Au₃SnBi₃, (101̄1)-cut slab, about 14 Å thick (on the ordered crystal's own axes)
functional: HSEsol
density of states within about 0.2 eV of the Fermi level: 0.344 states/eV per atom

C14H18Br4GeN2 [C2/m]
functional: r2SCAN+rVV10
electrons per atom (filled shells, N 2p): 3.3
band centre from the valence band top (filled shells, N 2p): -5.30 eV
electrons per atom (filled shells, H 1s): 0.7
band centre from the valence band top (filled shells, H 1s): -5.19 eV
electrons per atom (filled shells, Ge 4s): 1.2
band centre from the valence band top (filled shells, Ge 4s): -9.31 eV

CaSe (100) grown on InN (112̄0)
functional: r2SCAN+rVV10 with HSE06 band edges
valence offset (film less substrate): -0.09 eV
conduction offset (film less substrate): 2.07 eV

MgTiO₃ [Cmcm, no. 63]
functional: SCAN
remark: doubtful: it includes the strain energy of another functional's geometry
energy of formation: -3.19 eV per atom
measured: MgTiO3 (R-3): formation enthalpy = -1570 kJ/mol (298 K, Kubaschewski's thermochemical tables)

SrPtAl₂ [R3̄m, no. 166]
functional: BEEF-vdW
density of states within about 0.2 eV of the Fermi level: 0.766 states/eV per atom
mean Fermi velocity: 4.066 10⁵ m/s

diopside (CaMgSi2O6) [C2/c]
functional: vdW-DF2
volume: 11.6 Å³ per atom
measured: volume = 10.98 Å³/atom (diffraction)

Eu-123 (Ba₂EuCu₃O₇)
functional: r2SCAN
log moment slope with log volume: 0.16
hydrostatic bulk modulus: 120 GPa

Eu₂Ni₁₂P₇ [P6̄, no. 174]
functional: r2SCAN
volume: 12.5 Å³ per atom

Sr₂ScRuO₆ [R3̄, no. 148]
functional: HSE06
remark: not the ground state
calculated widest gap near the Fermi level: 1.954 eV
calculated gap between filled and empty levels: 1.954 eV
largest spin moment on one atom: 1.861 μB
measured: Sr2ScRuO6 (P21/c): ordered moment = 1.97 μB (for Ru, 3 K, neutron powder diffraction)

Pd4CuAgAu2 [P4/mmm]
functional: r2SCAN
states at Fermi level with spin-orbit coupling: 0.50 per eV per atom

TlLa₂VMo₂O₁₂ [P1̄, no. 2]
functional: r2SCAN
density: 5.64 g/cm³
energy above competing phases: 10 meV/atom
cohesive energy: 6.05 eV/atom

Mg₃Al₂ [Cmmm, no. 65]
functional: r2SCAN
interband ε2 (3 eV): 5.2
interband ε2 (5 eV): 1.1

Li₂PtO₃ [C2/m, no. 12], free carriers (electrons)
functional: r2SCAN + spin-orbit coupling
highest power factor over relaxation time (300 K): 8.8 ×10¹⁰ W/(m K² s)
highest power factor over relaxation time (600 K): 24 ×10¹⁰ W/(m K² s)
highest power factor over relaxation time (900 K): 35 ×10¹⁰ W/(m K² s)

ordered PbGe₀.₂₅Sn₀.₇₅ [Amm2, no. 38], -0.8% biaxial strain in the (010) plane
functional: PBEsol
volume: 36.0 Å³ per atom

Y₅Mo₂O₁₂ [C2/m, no. 12], -1.5% uniaxial strain along [100]
functional: r2SCAN
largest spin moment on one atom: 0.331 μB
energy relative to the unstrained cell: 2.288 meV/atom
uniaxial stress, positive in tension: -3.522 GPa

Ni7Ge4 [Imm2]
functional: r2SCAN
bulk modulus: 179 GPa